Q: What does GGA-PBEsol give for Gd₄BiSbN₄ (P4/mmm, tetragonal)?
A: The volume is 21 Å³/atom.

When unstrained ZnTe (F-43m) is measured, the volume is 28.08 Å³/atom (diffraction).
Q: What does PET-MAD-S 1.6 (machine-learned potential) give for ZnTe (ε_[111] = +0.8%, uniaxial)?
A: The volume is 29 Å³/atom.

Task: estimate the r²SCAN result for YZrCo₈B₂ (Cmmm, orthorhombic).
Answer: volume 12 Å³/atom

Q: What does r²SCAN+rVV10 give for Tl3Bi2NpSe6 (C2/m)?
A: The volume is 30 Å³/atom.

Q: What does GGA-PBEsol give for Li₇O₂Cl₃ (I4/mmm, tetragonal)?
A: The volume is 12 Å³/atom.

Q: What does r²SCAN+SOC give for HfMg (P4/nmm)?
A: The volume is 22 Å³/atom.

Task: estimate the GGA-PBEsol result for Mo₂N₃ (Cm, monoclinic).
Answer: volume 11 Å³/atom

Q: What does r²SCAN+U give for Pu(OH)₂Cl (P2₁/m, monoclinic)?
A: The volume is 13 Å³/atom.

Task: estimate the r²SCAN result for InSn₅ (P1̄, triclinic).
Answer: volume 27 Å³/atom

Q: What does GGA-PBEsol give for Y₂Ru₂O₇ pyrochlore (remark: doubtful)?
A: The volume is 12 Å³/atom.

Task: estimate the r²SCAN+rVV10 result for InCrNbO₇ (P3̄, trigonal).
Answer: volume 14 Å³/atom

Q: What does r²SCAN give for IrRe₃ (Pm3̄m, cubic)?
A: The volume is 15 Å³/atom.

Q: What does r²SCAN give for MgZrAuIn (Pmmm, orthorhombic)?
A: The volume is 20 Å³/atom.

Q: What does r²SCAN give for CsKThF₆ (P3̄1c, trigonal)?
A: The volume is 25 Å³/atom.

Q: What does GGA-PBEsol give for TiNi₃Al₂ (P3̄m1, trigonal)?
A: The volume is 12 Å³/atom.

Q: What does r²SCAN give for MgFeIr (Imma, orthorhombic)?
A: The volume is 15 Å³/atom.

Q: What does r²SCAN+rVV10 give for Cd2ZnSe3 (Pnma)?
A: The volume is 27 Å³/atom.

Q: What does r²SCAN give for WMo₂NiB₃ (Cmcm, orthorhombic)?
A: The volume is 10 Å³/atom.

Q: What does optB88-vdW give for ordered BaS₀.₅Se₀.₅ (P4/mmm, tetragonal)?
A: The volume is 35 Å³/atom.

Q: What does rSCAN give for Co2AlGe2 (P-3m1)?
A: The volume is 13 Å³/atom.

Experimentally, P4O10 (R3c) has a volume of 14.59 Å³/atom (diffraction).
Q: What does r²SCAN+rVV10 give for H-form P₄O₁₀?
A: The volume is 14 Å³/atom.

Q: What does GGA-PBEsol give for Ru₃Zn₂Ge (P2/m, monoclinic)?
A: The volume is 13 Å³/atom.

In experiments on unstrained Li2O (Fm-3m), the volume is 8.18 Å³/atom (diffraction).
Q: What does vdW-DF2 give for Li₂O (Pnma, orthorhombic) (-2.4% (001) biaxial strain)?
A: The volume is 8 Å³/atom.

Q: What does r²SCAN give for Li₂CrI₄ (C2/m, monoclinic)?
A: The volume is 30 Å³/atom.

Task: estimate the r²SCAN result for NiLiZn5 (P4/mmm).
Answer: volume 14 Å³/atom

In experiments on Ta3S2 (Aem2), the volume is 18.05 Å³/atom (diffraction).
Task: estimate the r²SCAN result for Ta₃S₂ (Aem2, orthorhombic).
Answer: volume 18 Å³/atom

In the lab, CsTb2Ag3Te5 (Cmcm) shows a volume of 31.14 Å³/atom (293 K, diffraction).
Q: What does r²SCAN+rVV10 give for CsTb2Ag3Te5 (Cmcm)?
A: The volume is 31 Å³/atom.

Task: estimate the r²SCAN result for Zn₃V₂N₅ (Cmc2₁, orthorhombic).
Answer: volume 11 Å³/atom

Q: What does rSCAN give for W2RuPt (Cmmm)?
A: The volume is 15 Å³/atom.

Task: estimate the LDA result for ordered GaP₀.₆Sb₀.₄ (R3m, rhombohedral).
Answer: volume 23 Å³/atom

Q: What does r²SCAN+rVV10 give for ordered HgTe₀.₂₅S₀.₇₅ (Pmn2₁, orthorhombic)?
A: The volume is 28 Å³/atom.

Task: estimate the r²SCAN result for LiCu₃ZrS₄ (P4̄3m, cubic).
Answer: volume 19 Å³/atom